[measured] H12C5N2O3 (P2/c, Z = 2, 100 K, diffraction): unit-cell volume = 375.3 Å³, or 8.53 Å³ per atom
[measured] InTe (Fm-3m, 8 atoms per cell, diffraction): unit-cell volume = 233.7 Å³, or 29.22 Å³ per atom
[measured] MoC (α, B1 type, Fm-3m, Z = 4, phase in sintered diamond-Mo composite, X-ray diffraction): unit-cell volume = 77.85 Å³, or 9.73 Å³ per atom
[measured] Be2GeO4 (R-3, R-3, hexagonal axes, Z = 18): unit-cell volume = 1188 Å³, or 9.43 Å³ per atom
[measured] In2O3 (cubic, Ia-3, 80 atoms per cell, 300 K): unit-cell volume = 1030 Å³, or 12.88 Å³ per atom
[measured] NaS2NO4F2 (P21/c, 40 atoms per cell, 298 K, diffraction): unit-cell volume = 580.1 Å³, or 14.50 Å³ per atom
[measured] NdNiIn (P-62m, 9 atoms per cell): unit-cell volume = 192.4 Å³, or 21.37 Å³ per atom
[measured] Sc3BPb (Pm-3m, Z = 1, diffraction): unit-cell volume = 98.74 Å³, or 19.75 Å³ per atom
[measured] C6H6CdN4O4 (P-1, 42 atoms per cell, 223 K, diffraction): unit-cell volume = 446.1 Å³, or 10.62 Å³ per atom
[measured] Y3Fe5O12 (garnet, Ia-3d, Z = 8): unit-cell volume = 1893 Å³, or 11.83 Å³ per atom
[measured] CuGaTe2 (I-42d, 16 atoms per cell, X-ray diffraction): unit-cell volume = 432.7 Å³, or 27.04 Å³ per atom
[measured] Zr2CS (P63/mmc, 8 atoms per cell, 303 K, powder X-ray diffraction): unit-cell volume = 122.2 Å³, or 15.27 Å³ per atom
[measured] UCu5 (AuBe5 type, F-43m, 24 atoms per cell): unit-cell volume = 348.2 Å³, or 14.51 Å³ per atom
[measured] Cs (bcc, Im-3m, 2 atoms per cell): unit-cell volume = 222.5 Å³, or 111.27 Å³ per atom
[measured] URe2 (Cmcm, 24 atoms per cell, diffraction): unit-cell volume = 434.9 Å³, or 18.12 Å³ per atom
[measured] La2GeI2 (P-3m1, 5 atoms per cell, diffraction): unit-cell volume = 186.5 Å³, or 37.29 Å³ per atom